Simulation summary

tetragonal ZrOS in P4/nmm (compare: structure) was studied in RPBE, where its volume calculated with the RPBE functional equals 14.17 Å³ per atom and its RPBE formation energy equals -2.294 eV/atom. In experiments on ZrOS (P213), the volume is 15.40 Å³/atom (diffraction).